At the r2SCAN+rVV10 level, C8H24As6BiN2RbS12 (R-3, #148) shows a vibrational entropy at 50 K of 140 J/(mol K), a vibrational entropy at 100 K of 356 J/(mol K), a vibrational entropy at 200 K of 713 J/(mol K), a vibrational entropy at 298 K of 977 J/(mol K), a vibrational entropy at 600 K of 1550 J/(mol K) and a vibrational entropy at 1000 K of 2063 J/(mol K).
According to r²SCAN, body-centered tetragonal niobium(IV) oxide (NbO2) (I4_1/a, #88) has a vibrational entropy at 50 K of 2.4 J/(mol K), a vibrational entropy at 100 K of 11.4 J/(mol K), a vibrational entropy at 200 K of 34.5 J/(mol K), a vibrational entropy at 298 K of 54.9 J/(mol K), a vibrational entropy at 600 K of 99.9 J/(mol K) and a vibrational entropy at 1000 K of 136.2 J/(mol K). Measurements on it find a standard entropy of 54 J/(mol K) (298 K).
At the r2SCAN+rVV10 level, Sn2Se3S (Pm) shows a vibrational entropy at 50 K of 28.8 J/(mol K), a vibrational entropy at 100 K of 79.8 J/(mol K), a vibrational entropy at 200 K of 162.0 J/(mol K), a vibrational entropy at 298 K of 216.6 J/(mol K), a vibrational entropy at 600 K of 318.6 J/(mol K) and a vibrational entropy at 1000 K of 394.2 J/(mol K).
According to r2SCAN+rVV10, cryolite-type sodium yttrium chloride (Na3YCl6) has a vibrational entropy at 50 K of 55 J/(mol K), a vibrational entropy at 100 K of 147 J/(mol K), a vibrational entropy at 200 K of 287 J/(mol K), a vibrational entropy at 298 K of 379 J/(mol K), a vibrational entropy at 600 K of 549 J/(mol K) and a vibrational entropy at 1000 K of 675 J/(mol K).
According to r²SCAN, LaZn5 (P6/mmm) has a vibrational entropy at 50 K of 29.4 J/(mol K), a vibrational entropy at 100 K of 90.6 J/(mol K), a vibrational entropy at 200 K of 180.0 J/(mol K), a vibrational entropy at 298 K of 236.4 J/(mol K), a vibrational entropy at 600 K of 339.0 J/(mol K) and a vibrational entropy at 1000 K of 415.2 J/(mol K).
At the r2SCAN+rVV10 level, KHg2O2I (P6_222, #180) shows a vibrational entropy at 50 K of 57.0 J/(mol K), a vibrational entropy at 100 K of 114.0 J/(mol K), a vibrational entropy at 200 K of 189.6 J/(mol K), a vibrational entropy at 298 K of 240.0 J/(mol K), a vibrational entropy at 600 K of 337.2 J/(mol K) and a vibrational entropy at 1000 K of 411.6 J/(mol K).
At the r2SCAN+rVV10 level, vacancy-ordered double perovskite caesium zirconium chloride (Cs2ZrCl6) shows a vibrational entropy at 50 K of 71.1 J/(mol K), a vibrational entropy at 100 K of 162.9 J/(mol K), a vibrational entropy at 200 K of 289.8 J/(mol K), a vibrational entropy at 298 K of 372.6 J/(mol K), a vibrational entropy at 600 K of 525.6 J/(mol K) and a vibrational entropy at 1000 K of 639.0 J/(mol K).
At the r²SCAN level, LaHf2F11 (Ibam, #72) shows a vibrational entropy at 50 K of 36 J/(mol K), a vibrational entropy at 100 K of 112 J/(mol K), a vibrational entropy at 200 K of 256 J/(mol K), a vibrational entropy at 298 K of 367 J/(mol K), a vibrational entropy at 600 K of 589 J/(mol K) and a vibrational entropy at 1000 K of 763 J/(mol K).
At the r2SCAN+rVV10 level, BiIn2GaS6 (P2_1/m, #11) shows a vibrational entropy at 50 K of 43 J/(mol K), a vibrational entropy at 100 K of 114 J/(mol K), a vibrational entropy at 200 K of 236 J/(mol K), a vibrational entropy at 298 K of 323 J/(mol K), a vibrational entropy at 600 K of 490 J/(mol K) and a vibrational entropy at 1000 K of 615 J/(mol K).
According to r²SCAN, Sc3SnB (Pm-3m, #221) has a vibrational entropy at 50 K of 11.0 J/(mol K), a vibrational entropy at 100 K of 41.5 J/(mol K), a vibrational entropy at 200 K of 96.5 J/(mol K), a vibrational entropy at 298 K of 137.5 J/(mol K), a vibrational entropy at 600 K of 217.5 J/(mol K) and a vibrational entropy at 1000 K of 280.0 J/(mol K).
At the r²SCAN level, Li8NbO6 (P-1, #2) shows a vibrational entropy at 50 K of 4 J/(mol K), a vibrational entropy at 100 K of 32 J/(mol K), a vibrational entropy at 200 K of 123 J/(mol K), a vibrational entropy at 298 K of 216 J/(mol K), a vibrational entropy at 600 K of 434 J/(mol K) and a vibrational entropy at 1000 K of 614 J/(mol K).
At the r²SCAN level, Sc3GaO (Pm-3m, #221) shows a vibrational entropy at 50 K of 8.0 J/(mol K), a vibrational entropy at 100 K of 36.0 J/(mol K), a vibrational entropy at 200 K of 91.0 J/(mol K), a vibrational entropy at 298 K of 132.0 J/(mol K), a vibrational entropy at 600 K of 213.0 J/(mol K) and a vibrational entropy at 1000 K of 275.5 J/(mol K).
According to r2SCAN+rVV10, Sr2P2Se6 (P2_1/c, #14) has a vibrational entropy at 50 K of 55 J/(mol K), a vibrational entropy at 100 K of 146 J/(mol K), a vibrational entropy at 200 K of 277 J/(mol K), a vibrational entropy at 298 K of 365 J/(mol K), a vibrational entropy at 600 K of 531 J/(mol K) and a vibrational entropy at 1000 K of 656 J/(mol K).
According to r2SCAN+U, Sr4MnF10 (I4/m, #87) has a vibrational entropy at 50 K of 30 J/(mol K), a vibrational entropy at 100 K of 116 J/(mol K), a vibrational entropy at 200 K of 286 J/(mol K), a vibrational entropy at 298 K of 416 J/(mol K), a vibrational entropy at 600 K of 663 J/(mol K) and a vibrational entropy at 1000 K of 850 J/(mol K).
According to r2SCAN+rVV10, digallium trisulfide (Ga2S3) (Cm, #8) has a vibrational entropy at 50 K of 16.0 J/(mol K), a vibrational entropy at 100 K of 46.0 J/(mol K), a vibrational entropy at 200 K of 101.0 J/(mol K), a vibrational entropy at 298 K of 142.5 J/(mol K), a vibrational entropy at 600 K of 224.0 J/(mol K) and a vibrational entropy at 1000 K of 286.5 J/(mol K). Measurements on Ga2S3 (monoclinic ordered metal-deficient zinc blende, Cc) find a standard entropy of 142.8 J/(mol K) (powder, 298 K, integration of measured heat capacity).
At the r²SCAN level, Ca10(PO4)6Se (P-3) shows a vibrational entropy at 50 K of 49 J/(mol K), a vibrational entropy at 100 K of 201 J/(mol K), a vibrational entropy at 200 K of 517 J/(mol K), a vibrational entropy at 298 K of 775 J/(mol K), a vibrational entropy at 600 K of 1345 J/(mol K) and a vibrational entropy at 1000 K of 1829 J/(mol K).